Within PBE, L12 Ga3Sc (Pm-3m) is found to have a volume of 18 Å³ per atom. Experimentally, it has a volume of 17.17 Å³/atom (diffraction).

Os2YB2 (Fddd) was studied in r2SCAN, where its volume equals 15 Å³ per atom.

In2SbP (P-4m2) was studied in SCAN, where its volume equals 30 Å³ per atom.

Ga2Zn (Fm-3m) was studied in MACE-MPA-0 (machine-learned potential), where its volume equals 19 Å³ per atom.

BiSrSb (P2_1/m) was studied in r2SCAN+rVV10, where its volume equals 33 Å³ per atom.

Within PBE, ordered Si0.5Ge0.5 (P-6m2) is found to have a volume of 22 Å³ per atom.

Within PET-OMAD-S (machine-learned potential), rock-salt lead(II) selenide (Fm-3m) (at 2 GPa) is found to have a volume of 27 Å³ per atom. In experiments on PbSe (Fm-3m) at ambient pressure, the volume is 28.45 Å³/atom (120 K, diffraction).

Mn4GeAs (P4mm) was studied in r2SCAN, where its volume equals 16 Å³ per atom.

D022 titanium trialuminide (I4/mmm) (at 6 GPa) was studied in PET-OMAD-S (machine-learned potential), where its volume equals 15 Å³ per atom.

Within HSE06, ZrCu2Na2S4 (C2/m) is found to have a volume of 19 Å³ per atom.

Within MACE-MPA-0 (machine-learned potential), MgCdNF (P3m1) (at 6 GPa) is found to have a volume of 15 Å³ per atom.

Within MACE-MPA-0 (machine-learned potential), ReNb (Cmme) is found to have a volume of 16 Å³ per atom.

Li2BaSnS4 (I-42m) was studied in r2SCAN+rVV10, where its volume equals 24 Å³ per atom.

In2IrLi (Fm-3m) was studied in PET-OMAD-S (machine-learned potential), where its volume equals 17 Å³ per atom. When it is measured, the volume is 16.88 Å³/atom (diffraction).

ordered Sn0.25Si0.75O2 (Pmmm) (-1% biaxial strain in the (001) plane) was studied in CHGNet 0.3.0 (machine-learned potential), where its volume equals 9 Å³ per atom.

Within PBEsol, ordered Ga0.5Al0.5P (P3m1) is found to have a volume of 20 Å³ per atom.

Within r2SCAN, rock-salt magnesium sulphide (Fm-3m) is found to have a volume of 17 Å³ per atom. As measured, it has a volume of 17.61 Å³/atom (diffraction).

Within PET-OMat-S (machine-learned potential), wurtzite zinc(II) sulfide (-0.5% uniaxial strain along [0001]) is found to have a volume of 20 Å³ per atom. Experimentally, unstrained ZnS (P63mc) has a volume of 19.81 Å³/atom (diffraction).

Within r2SCAN+rVV10, HgHf2B2Te (P-3m1) is found to have a volume of 17 Å³ per atom.

RuCo3Li8O12 (P3m1) was studied in r2SCAN+U, where its volume equals 8 Å³ per atom.

YLiS2 (Pmmn) was studied in r2SCANh, where its volume equals 21 Å³ per atom.

matlockite-type barium fluoroiodide was studied in r2SCAN, where its volume equals 29 Å³ per atom. In the lab, it shows a volume of 28.74 Å³/atom (diffraction).

theta-tantalum mononitride (P-6m2) (at 12 GPa) was studied in r2SCAN, where its volume equals 10 Å³ per atom. In experiments on TaN (P-6m2) at ambient pressure, the volume is 10.78 Å³/atom (diffraction).

ThBaF6 (P-6m2) was studied in r2SCAN, where its volume equals 15 Å³ per atom.